Calculated properties

Within r²SCAN+U, Fe6OF11 in P1 is found to have a volume of 12.0 Å³/atom.
Ag at infinite dilution in epsilon-Cu<sub>3</sub>Sn in Pmmn was studied in r2SCAN meta-GGA (remark: it replaces Sn; with a chemical potential of 0.0 eV for the replaced atom), where its heat of solution from its element equals 0.27 eV.
the silver copper zirconium telluride AgCuZrTe<sub>3</sub> in C2/m was studied in r²SCAN+SOC, where its valence spin splitting equals 0.00 meV, its valence spin splitting coefficient α equals 0.00 eV Å, its conduction spin splitting equals 0.00 meV and its conduction spin splitting coefficient α equals 0.00 eV Å.
C<sub>4</sub>H<sub>10</sub>CaN<sub>2</sub>O<sub>5</sub> in P-1 was studied in r²SCAN+rVV10 shifted to the HSE06 gap, where its onset of direct absorption at 1 per μm equals 6.50 eV, its theoretical onset above band gap equals 0.19 eV, its onset of direct absorption at 10 per μm equals 7.41 eV, its direct absorption at 589 nm equals 0.00 per μm and its efficiency of an ideal solar cell 0.5 μm thick by direct absorption equals 0.0 %.
Within r²SCAN shifted to the HSE06 gap, K3NaCe2O6 in C2/m is found to have a refractive index at 589 nm (perpendicular to the ab plane) of 1.82, a refractive index at 589 nm (along b) of 1.93 and a refractive index at 589 nm (along a) of 1.93.
Within r²SCAN+rVV10, γ′-Cu<sub>3</sub>Al(001)/orthorhombic MoO<sub>3</sub>(100) is found to have a shortest distance across of 1.74 Å and an interface dipole of -1.98 eV.
Cu<sub>2</sub>CdGeTe<sub>3</sub>S in Cm was studied in r²SCAN+rVV10, where its mean phonon frequency equals 140 cm-1, its Debye temperature of the mean phonon frequency equals 269 K, its widest phonon gap equals 39 cm-1, its zero point energy equals 26.1 meV/atom and its isochoric specific heat at 298 K equals 0.261 J/(g K).
Within r²SCAN+rVV10, CdI2-type nickel(IV) oxide is found to have a cohesive energy of 4.46 eV/atom and a density of 5.22 g/cm³.
Within rev-vdW-DF2, ZrP<sub>2</sub>O<sub>6</sub>F<sub>2</sub> in P-3m1 is found to have a formation energy of -2.85 eV/atom.
PdPb<sub>2</sub> intermetallic in I4/mcm was studied in r²SCAN0, where its volume equals 23.1 Å³/atom. As measured, PdPb2 (I4/mcm) has a volume of 22.95 Å³/atom (diffraction).
the lanthanum zirconium rhodium germanide La<sub>2</sub>ZrRh<sub>4</sub>Ge<sub>3</sub> in P-4m2 was studied in r2SCAN meta-GGA, where its absorption of a small sphere in water (400 to 700 nm) equals 13 μm²/μm³ and its absorption of a small sphere in water (700 to 1350 nm) equals 6.4 μm²/μm³.
FrFe2F6 in I41/amd was studied in HSE06 hybrid DFT, where its theoretical band gap equals 0.00 eV.